Computed values

We ran mBEEF on TlInBi₂S₄ (R3̄m) (superlattice with 2/2 periodicity) and found that its formation energy is -0.36 eV/atom.
When AgLaPt₂Al₂ (P3̄m1) is calculated with DFT (PBEsol), the formation energy is -0.87 eV/atom.
We ran r2SCAN meta-GGA on Ag6OsF12 (R-3) and found that its formation energy is -1.46 eV/atom.
We ran DFT-LDA on B2 CoFe (remark: doubtful: it includes the strain energy of another functional's geometry) and found that its formation energy is 0.03 eV/atom.
When HgMgS₂ (R3m) is calculated with PET-OMAD-S (machine-learned potential), the formation energy is -0.80 eV/atom.
We ran r2SCAN+D3(BJ) on La₄O₂TeS₃ (Cm) (remark: doubtful: it includes the strain energy of another functional's geometry) and found that its formation energy is -2.89 eV/atom.
We ran r2SCAN meta-GGA on Ho₄Si₃B₈ (P4/mbm) and found that its formation energy is -0.60 eV/atom.
We ran r2SCAN meta-GGA on HfPtAu (P4/mmm) and found that its formation energy is -0.94 eV/atom.
When Sr₂RhPtN (P4/mmm) is calculated with r2SCAN meta-GGA, the formation energy is -0.69 eV/atom.
When B2 RuGa is calculated with BEEF-vdW, with its ensemble's spread, the formation energy is -0.27 eV/atom. Experimentally, it has a formation enthalpy of -70.8 kJ/mol (powder, high-temperature direct synthesis calorimetry).
We ran DFT (PBEsol) on Sc₂Ru₃Pt (R3̄m) and found that its formation energy is -0.51 eV/atom.
When Mg₃Ir₂P₂ (C2/m) is calculated with r2SCAN meta-GGA, the formation energy is -0.47 eV/atom.
When Zr₃Mo₂Co₂Si₂ (Amm2) is calculated with r2SCAN meta-GGA, the formation energy is -0.48 eV/atom.
We ran r2SCAN+rVV10 on Sc₂MoO₆ (P321) and found that its formation energy is -3.12 eV/atom.
We ran HSE06 hybrid DFT on Ni₄AlGe₃ (Im3̄m) and found that its formation energy is -0.25 eV/atom.
When La₃Rh₂Ir (C2/m) is calculated with r2SCAN meta-GGA, the formation energy is -0.81 eV/atom.
When ScAu2O4 (I41/a) is calculated with r2SCAN-L (remark: doubtful: it includes the strain energy of another functional's geometry), the formation energy is -1.34 eV/atom.
We ran r2SCAN meta-GGA on Zn₄MnSe₅ (P3m1) and found that its formation energy is -0.86 eV/atom.
We ran PET-MAD-S 1.6+D3(BJ) (machine-learned potential) on Cd7S2Se3Te2 (R3m) and found that its formation energy is -0.69 eV/atom.
We ran r2SCAN meta-GGA on ScPaGe₂O₈ (I4̄m2) and found that its formation energy is -2.82 eV/atom.
When RbSnP (P6₃mc) is calculated with r2SCAN+rVV10, the formation energy is -0.45 eV/atom.
When TiMo₂Ge₂ (P4/mbm) is calculated with TM (remark: doubtful: it includes the strain energy of another functional's geometry), the formation energy is -0.33 eV/atom.
When NaYZnCl₆ (P3̄1c) is calculated with r2SCAN+rVV10, the formation energy is -2.14 eV/atom.
When iron dititanate (C2/c) is calculated with r2SCAN+U, the formation energy is -2.84 eV/atom.